Computed values

compound & space group & system & experimental value & method & volume per atom [A^3/atom] \\
\hline
Cd₃SeTe₂ & P3̄m1 & - & - & DFT-r2SCAN & 26.5 \\
Zn₄CsN₂As & P4/mmm & - & - & WC & 17.1 \\
Zr4Fe2Pd2Bi3Sb & C2 & - & - & DFT-r2SCAN & 20.9 \\
GeSi7O16 & P3121 & - & - & DFT-r2SCAN & 12.7 \\
Mg3NiGa3 & C2/m & - & - & DFT-r2SCAN & 17.8 \\
IrCuCaO₅ & P1̄ & - & - & r2SCAN+U & 11.8 \\
Ga₃InBa & I4mm & - & - & DFT-r2SCAN & 24.5 \\
Pt₃P₄ & P1̄ & - & - & r2SCAN+rVV10 & 15.8 \\
Ca4Bi2O & I4/mmm & - & - & SevenNet-l3i5+D3(BJ) (machine-learned potential) & 25.8 \\
Ti₆O & P3̄1c & +2.4% biaxial strain in the (10-10) plane & unstrained Ti6O (P-31c): volume 15.49 Å³/atom (diffraction) & DFT-r2SCAN & 15.6 \\
VBa₂F₆ & P2₁/c & - & - & r2SCAN+U & 17.1 \\
In₃Ru & P4₂/mnm & +1% biaxial strain in the (110) plane & - & DFT-HSE06 & 22.6 \\